Simulation summary

GGA-PBEsol predicts that fluorite-type lanthanum dihydride ((001) in-plane biaxial strain of +3%) has a lowest zone-center optical phonon frequency (negative if imaginary) of 805.6 cm⁻¹, a phonon-limited in-plane resistivity ρ_ab at 300 K of 18.64 μΩ·cm, a 300 K lattice-scattering resistivity along c of 15.29 μΩ·cm, a total EPC strength λ of 0.201 and a mean free path l_e of conduction electrons at 300 K of 10.01 nm. When unstrained LaH2 (Fm-3m) is measured, the resistivity is 30 μΩ cm (295 K).

MACE-MPA-0 (machine-learned potential) predicts that MnNi2In (space group Fm-3m) has a volume of 14.0 A^3/atom. When it is measured, the volume is 14.01 Å³/atom (diffraction).

r2SCAN+rVV10 predicts that Gd2SnO2Br4 (space group P-3m1) has a calculated direct gap E_g^dir of 2.44 eV.

LAK gives AlPb5S2Se2Te2 (space group Cm) (far pair) (remark: doubtful: it includes the strain energy of another functional's geometry) a defect–defect interaction energy (negative if attractive) of 0.239 eV.

r2SCAN+D4 gives C6H4O4S2 (space group P1) a decomposition energy (negative if stable) of 189 meV/atom.

r²SCAN gives Hf2PtAl3 (space group P63/mmc) a formation energy from the elements of -0.82 eV/atom.

GGA-PBEsol predicts that Si3C (space group P-4m2) (remark: doubtful: the cell and its end members may not have kept one structure) has a mixing enthalpy (reference states: C and Si, both in space group Fd-3m) of 244.1 meV/atom.

MACE-MPA-0 (machine-learned potential) predicts that AuIn2Sn (space group P-6m2) has a formation energy from the elements of -0.05 eV/atom.